{"formula": "AlSnSr", "sg": "P3m1", "xc": "r2SCAN", "mean atomic volume [Å³/atom]": 29}
{"formula": "trigonal selenium", "xc": "HSE06", "calculated Eg (direct) [eV]": 1.81, "experiment": "smallest direct gap = 1.95 eV (at an unstated temperature)"}
{"formula": "BeHI", "sg": "P212121", "xc": "G0W0@r2SCAN (with r2SCAN's spin-orbit coupling added)", "calculated lowest direct energy gap at the G0W0 level including spin–orbit interaction [eV]": 5.85, "calculated difference between the direct and fundamental band gaps (G0W0+SOC) [eV]": 0.23}
{"formula": "AsF6Sb", "sg": "Fdd2", "xc": "HSE06", "calculated bandgap [eV]": 6.0}
{"formula": "LiLa2OsO6", "sg": "P21/c", "xc": "r2SCAN", "mean atomic volume [Å³/atom]": 12}
{"formula": "Nb4CoBe", "sg": "P4/mcc", "case": "pair: Be Co", "xc": "a learned potential, in random cells that it relaxed and DFT didn't", "ordering energy ΔE_ord from a machine-learned interatomic potential, in cells optimised with that potential and not with DFT [meV atom⁻¹]": -12}
{"formula": "As2Mg2Sr", "sg": "P-3m1", "xc": "PBEsol", "remark": "doubtful", "average nearest-neighbor distance [Å]": 2.770, "average distance from the Mg site to its 4 nearest neighbors [Å]": 2.681}
{"formula": "EuNi4P4Sr", "sg": "P4/mmm", "xc": "r2SCAN", "net spin moment [Bohr magnetons per atom]": 0.0}
{"formula": "B2Ba2CdO6", "sg": "C2/m", "xc": "r2SCAN", "mean atomic volume [Å³/atom]": 14}
{"formula": "Lu (lutetium)", "sg": "P6_3/mmc", "xc": "PBE", "mean Fermi speed [10⁵ m/s]": 2.952}
{"formula": "LaI3 (lanthanum iodide)", "sg": "Cmcm", "xc": "r2SCAN+rVV10", "mh* along the heaviest direction [mₑ]": 1.90, "separation ΔE between the top valence band and the next lower band at the hole band edge [eV]": 0.43, "minimum energy separation to the next conduction band for states near the CBM [eV]": 0.17, "minimum splitting between the top two valence bands near the VBM [eV]": 0.33, "magnitude of the exchange splitting of the conduction band edge [eV]": 0.00, "depth of the highest opposite-spin valence state below the valence band maximum [eV]": 0.00}
{"formula": "Al3CN3Si", "sg": "Pmn2_1", "xc": "r2SCAN+D4", "DOS effective mass of electrons mde [mₑ]": 1.47, "minimum energy separation to the next conduction band for states near the CBM [eV]": 0.00, "m*e along the lightest axis [mₑ]": 0.45, "electron effective mass in the heaviest direction [mₑ]": 0.58, "splitting between the lowest and next conduction bands at the conduction band minimum [eV]": 1.43, "valence-band DOS effective mass [mₑ]": 1.73}
{"formula": "LuPdTl", "sg": "P-62m", "xc": "r2SCAN", "ρ [g/cm^3]": 12.72, "formation energy with respect to competing phases [meV atom⁻¹]": 10, "atomisation energy per atom [eV/atom]": 4.17, "total density of states (TDOS) at EF [per eV per atom]": 0.69}
{"formula": "La2O6W", "sg": "I-42m", "xc": "HSE06", "ΔHf [eV/atom]": -3.0, "experiment": "La2O6W (phase not stated): formation enthalpy = -2807 kJ/mol, or -3.233 eV/atom"}
{"formula": "HgK4P2", "sg": "R-3m", "xc": "G0W0@r2SCAN (with r2SCAN's spin-orbit coupling added)", "calculated lowest direct energy gap at the G0W0 level including spin–orbit interaction [eV]": 2.17, "calculated difference between the direct and fundamental band gaps (G0W0+SOC) [eV]": 0.04}
{"formula": "BiGeSbSe4", "sg": "R3m", "xc": "r2SCAN+rVV10", "ρ [g/cm^3]": 6.48, "formation energy with respect to competing phases [meV atom⁻¹]": 30, "atomisation energy per atom [eV/atom]": 3.19}
{"formula": "GeSi9", "sg": "Cm", "case": "+2% axial strain in the [010] direction", "xc": "Tersoff (force field)", "mean atomic volume [Å³/atom]": 20}
{"formula": "BiCsO2", "sg": "Pma2", "xc": "r2SCAN", "high-frequency dielectric constant ε∞ (r2SCAN)": 3.77}
{"formula": "N2NbTa", "sg": "P-3m1", "xc": "PET-MAD-S 1.6 (machine-learned potential)", "ΔHf [eV/atom]": -1.3}
{"formula": "rock-salt yttrium monosulfide", "case": "uniaxially strained by +2% along [110], zero transverse strain", "xc": "PBEsol", "average nearest-neighbor distance [Å]": 2.730, "minimum distance from S to its nearest neighbors [Å]": 2.730, "largest S–ligand distance in the first coordination shell [Å]": 2.757}
{"formula": "Sr2ZnAs2", "sg": "Ibam", "case": "temperature: 300", "xc": "Boltzmann equation in PET-MAD, on a structure that the potential relaxed and DFT didn't", "relative weight of the Wigner coherence term in κ_lat at 300 K (BTE with an ML interatomic potential) [%]": 10, "fractional four-phonon scattering rate Γ4/Γ_tot of heat-carrying phonons at 300 K from the Boltzmann transport equation (BTE) using an ML interatomic potential [%]": 7, "phonon MFP at 50% of cumulative κL at 300 K from the Boltzmann transport equation with an MLIP [nm]": 14.0}
{"formula": "Li2ZnCl4 (lithium tetrachlorozincate)", "sg": "I-4", "xc": "DD-r2SCANH with spin-orbit coupling", "calculated bandgap [eV]": 8.4}
{"formula": "K2N3Re", "sg": "Cmcm", "xc": "r2SCAN+rVV10", "ΔHf [eV/atom]": -0.4}
{"formula": "Fe2As (diiron arsenide)", "sg": "Amm2", "xc": "r2SCAN", "highest magnetic moment on any atom [Bohr magnetons]": 2.92, "magnetization [T]": 0.52, "magnitude of the spin polarisation P at the Fermi energy [%]": 49, "E(lowest non-FM order) − E(FM) [meV per magnetic atom]": -20.7, "experiment": "Fe2As (Cu2Sb type, P4/nmm): ordered moment = 1.28 μB (for Fe, M(I) site)"}
{"formula": "Sb2SrTe", "sg": "P4/mmm", "case": "wavelength: 532, thickness: 10", "xc": "PBEsol", "lowest plasma energy Ep over electric-field directions [eV]": 6.61, "power reflection coefficient at 532 nm [%]": 75, "quasi-static Q_LSPR (−ε1/ε2) at 532 nm": 1.38, "L*": 90, "a* value": 0.00, "yellowness (b*)": 7}
{"formula": "Au3InO6Sc2", "sg": "P6_3/mcm", "xc": "r2SCAN+rVV10", "calculated Kane parameter Ep for the transition across the lowest direct bandgap [eV]": 0.00}
{"formula": "BiMnO3 (bismuth manganite)", "sg": "Cc", "case": "double counting: following, kelvin: 600", "xc": "PBEsol+DMFT at 600 K, paramagnetic", "paramagnetic DFT+DMFT gap [eV]": 0.5, "maximum single-axis long-lived local moment of the paramagnetic phase from DMFT [Bohr magnetons]": 3.9, "largest equal-time local moment along one axis in DMFT [Bohr magnetons]": 3.98, "experiment": "BiMnO3 (monoclinic distorted perovskite, C2/c): band gap = 0.9 eV (powder, soft X-ray emission and absorption)"}
{"formula": "LiPtSr2", "sg": "Fm-3m", "xc": "PBE", "net spin moment [Bohr magnetons per atom]": 0.0}
{"formula": "AlN2Sc", "sg": "P6_3mc", "xc": "HSE06", "net spin moment [Bohr magnetons per atom]": 0.0}
{"formula": "CoO6SbSr2", "sg": "P-1", "xc": "PBE", "ρ [g/cm^3]": 5.82, "formation energy with respect to competing phases [meV atom⁻¹]": 75, "atomisation energy per atom [eV/atom]": 4.87}
{"formula": "HgZnZr", "sg": "P6_3/mmc", "xc": "r2SCAN", "ΔHf [eV/atom]": -0.3}
{"formula": "NaZnSb (sodium zinc antimonide)", "sg": "P4/nmm", "case": "under an applied pressure of 1 GPa", "xc": "PBEsol", "mean atomic volume [Å³/atom]": 23, "experiment": "NaZnSb (P4/nmm) at ambient pressure: volume = 24.61 Å³/atom (diffraction)"}